| Crystal | Symmetry | Theory | Volume [Å³/atom] | lab value |
|---|---|---|---|---|
| Ge2SiSr2 | C2/m, no. 12 | DFT (r2SCAN) | 26 | - |
| Sc4Al3GaO12 (scandium aluminum gallium oxide) | P-1, no. 2 | DFT (r2SCAN) | 9 | - |
| YSiTe3 | P-31m | HSE06+D3 | 34 | - |
| intermetallic SrNiAuGa | R3m, no. 160 | MACE-MPA-0 (machine-learned potential) | 22 | - |
| B2 NiGa | Pm-3m | PBE0 | 12 | volume 12.09 Å³/atom (diffraction) |
| intermetallic Ta3Nb5Pb | Imm2, no. 44 | SevenNet-0 (machine-learned potential) | 19 | - |
| In2CrF4 | P2/m | r²SCAN+U+rVV10 | 16 | - |
| PtSSe | I212121 | DFT (PBEsol) | 19 | - |
| CoPt2IrTe6 (cobalt platinum iridium telluride) | P-31m, no. 162 | r²SCAN+rVV10 | 24 | - |
| Ga4N3P | R3m, no. 160 | DFT (PBEsol) | 13 | - |
| SrPd2GaGe (strontium palladium gallium germanide) | P4/nmm, no. 129 | DFT (r2SCAN) | 20 | - |
| La4CuSe3 (lanthanum copper selenide) | P2/c, no. 13 | r²SCAN+rVV10 | 28 | - |
| MoS2Te2Ti | P-6m2, no. 187 | DFT (LDA) | 20 | - |
| Zr2Co12B7 | P-6 | DFT (r2SCAN) | 9 | - |
| C15 NbCo2 | Fd-3m | B3LYP | 14 | volume 12.95 Å³/atom (diffraction) |
| Hf2Ti3Si4 (hafnium titanium silicide) | P2_1/c, no. 14 | DFT (r2SCAN) | 16 | - |